NbAs (P-6m2); r²SCAN; isochoric heat capacity (50 K): 7.6 J/(mol K); isochoric heat capacity (100 K): 25.8 J/(mol K); isochoric heat capacity (200 K): 41.4 J/(mol K); isochoric heat capacity (298 K): 45.8 J/(mol K); isochoric heat capacity (600 K): 48.8 J/(mol K); isochoric heat capacity (1000 K): 49.4 J/(mol K) [measured: NbAs (Weyl semimetal phase, I41md): heat capacity 46.08 J/(mol K) (single crystal, 300 K, thermal relaxation calorimetry)]
V2O2(CN2) (P-3m1); r²SCAN; isochoric heat capacity (50 K): 7.7 J/(mol K); isochoric heat capacity (100 K): 37.1 J/(mol K); isochoric heat capacity (200 K): 88.2 J/(mol K); isochoric heat capacity (298 K): 116.9 J/(mol K); isochoric heat capacity (600 K): 150.5 J/(mol K); isochoric heat capacity (1000 K): 163.1 J/(mol K)
Sr2SiO4 (Fddd); r²SCAN; isochoric heat capacity (50 K): 25.2 J/(mol K); isochoric heat capacity (100 K): 63.0 J/(mol K); isochoric heat capacity (200 K): 106.4 J/(mol K); isochoric heat capacity (298 K): 130.2 J/(mol K); isochoric heat capacity (600 K): 158.9 J/(mol K); isochoric heat capacity (1000 K): 168.7 J/(mol K) [measured: Sr2SiO4 (P21/c): heat capacity 134.3 J/(mol K) (298.15 K, evaluated compilation)]
ZnSc2O4 (Fd-3m); r²SCAN; isochoric heat capacity (50 K): 13.3 J/(mol K); isochoric heat capacity (100 K): 46.2 J/(mol K); isochoric heat capacity (200 K): 104.3 J/(mol K); isochoric heat capacity (298 K): 134.4 J/(mol K); isochoric heat capacity (600 K): 163.1 J/(mol K); isochoric heat capacity (1000 K): 170.1 J/(mol K)
Cr(SO4)F (C2/c); r2SCAN+U; isochoric heat capacity (50 K): 14.7 J/(mol K); isochoric heat capacity (100 K): 44.1 J/(mol K); isochoric heat capacity (200 K): 87.5 J/(mol K); isochoric heat capacity (298 K): 113.4 J/(mol K); isochoric heat capacity (600 K): 150.5 J/(mol K); isochoric heat capacity (1000 K): 164.5 J/(mol K)
ScNbO4 (C2/m); r²SCAN; isochoric heat capacity (50 K): 12.0 J/(mol K); isochoric heat capacity (100 K): 42.6 J/(mol K); isochoric heat capacity (200 K): 88.2 J/(mol K); isochoric heat capacity (298 K): 112.2 J/(mol K); isochoric heat capacity (600 K): 137.4 J/(mol K); isochoric heat capacity (1000 K): 145.2 J/(mol K)
CdSiN2 (I-42d); r²SCAN; isochoric heat capacity (50 K): 11.6 J/(mol K); isochoric heat capacity (100 K): 26.0 J/(mol K); isochoric heat capacity (200 K): 49.2 J/(mol K); isochoric heat capacity (298 K): 65.6 J/(mol K); isochoric heat capacity (600 K): 87.6 J/(mol K); isochoric heat capacity (1000 K): 94.8 J/(mol K)
NiTaO4 (P2/c); r2SCAN+U; isochoric heat capacity (50 K): 13.2 J/(mol K); isochoric heat capacity (100 K): 40.2 J/(mol K); isochoric heat capacity (200 K): 86.4 J/(mol K); isochoric heat capacity (298 K): 111.6 J/(mol K); isochoric heat capacity (600 K): 138.0 J/(mol K); isochoric heat capacity (1000 K): 145.2 J/(mol K)